What is the electron affinity of Bi? It is 0.94 eV.

The element At has an electron affinity of 2.42 eV.

Rn has no positive electron affinity: its atomic anion is unbound.

Th has an electron affinity of 0.61 eV.

Tables give the electron affinity of U as 0.31 eV.